Simulation summary

crystal, symmetry, system, method, volume per atom [Å³ per atom], observed
rock salt tantalum carbide, Fm3̄m, +2.4% uniaxial strain along [001], r²SCAN, 11, unstrained TaC (Fm-3m): volume 11.04 Å³/atom (diffraction)
tetragonal potassium nitride (K₃N), P4/mmm, -, r²SCAN, 44, K3N (P63/mcm): volume 49.98 Å³/atom (diffraction)
B2 ZrRu, Pm-3m, -1.5% biaxial strain in the (001) plane, PET-MAD-S 1.6 (machine-learned potential), 17, unstrained ZrRu (Pm-3m): volume 17.21 Å³/atom (diffraction)
monoclinic Ac₄Cu₃IrO₁₂, C2/m, -, r²SCAN, 13, -
orthorhombic HfTa₂O₇, Ima2, -, GGA-PBE, 13, -
hexagonal lithium zinc antimonide, -, -, HSE, 20, -
LiAg3O2, Ibam, -, MACE-MPA-0 (machine-learned potential), 15, volume 14.10 Å³/atom (diffraction)
tetragonal YScGa₂N₄, P4mm, -, r²SCAN, 12, -
monoclinic Y₃Sn₂Si, C2/m, -, r²SCAN, 26, -
c-hafnium(IV) nitride, -, -, HSE, 11, volume 10.75 Å³/atom (diffraction)
orthorhombic Cr₂VMoO₈, Immm, -, r²SCAN+U, 10, -
monoclinic CsTlC₄O₄, Cm, -, r²SCAN, 18, -
tetragonal Hf₃Te₂, I4/mmm, -, r²SCAN+D4, 25, -
rhombohedral LuZnPO, R3̄m, -, r²SCAN, 16, -
hexagonal Y₅GaAl₂Si₇, P6̄m2, -, r²SCAN, 20, -
rhombohedral W₅Nb₃, R32, -, GGA-PBEsol, 17, -